Computed values

tetragonal Pd9ZnBi2 in P4/mmm | r2SCAN | cell volume per atom 16 A^3/atom
hexagonal HfNiP in P-6m2, (0001) plane strained biaxially by +2.4% | PET-OMAD-S (machine-learned potential) | cell volume per atom 14 A^3/atom
triclinic CsCa4Nb5WO20 in P-1 | r2SCAN | cell volume per atom 15 A^3/atom
Zn2SiO4 in Pnma | r2SCAN | cell volume per atom 11 A^3/atom [experimental value: Zn2SiO4 (R-3): volume 12.52 Å³/atom (diffraction)]
tetragonal Hf2TiIn in P4/mmm | r2SCAN | cell volume per atom 21 A^3/atom
δ-AuSn in P63/mmc, +1.5% strain applied along the [0001] axis | AM05 | cell volume per atom 23 A^3/atom [experimental value: unstrained AuSn (P63/mmc): volume 22.35 Å³/atom (diffraction)]
tetragonal Y12ScIn3 in P4/mmm | r2SCAN | cell volume per atom 30 A^3/atom
AgNiP in P-6m2 | LDA | cell volume per atom 14 A^3/atom
double perovskite Ba2CaIrO6 | r2SCAN | cell volume per atom 15 A^3/atom [experimental value: volume 14.63 Å³/atom (298 K, diffraction)]
tetragonal Zn2AlTe4 in P-42m | r2SCAN+rVV10 | cell volume per atom 30 A^3/atom
half-Heusler YNiBi in F-43m, under 8 GPa pressure | LDA | cell volume per atom 20 A^3/atom
orthorhombic Sc4AsSe3 in Cmmm | LDA | cell volume per atom 19 A^3/atom
tetragonal Na2AlH5 in P4/mmm | HSE06 | cell volume per atom 12 A^3/atom
trigonal BaMoWO6 in P312 | PET-OMat-S (machine-learned potential) | cell volume per atom 16 A^3/atom
Al5O6(BO3) in Cmc21 | r2SCAN | cell volume per atom 11 A^3/atom [experimental value: volume 10.91 Å³/atom (diffraction)]
Zr6CrAs2 in P-62m, at 10 GPa | SevenNet-0 (machine-learned potential) | cell volume per atom 19 A^3/atom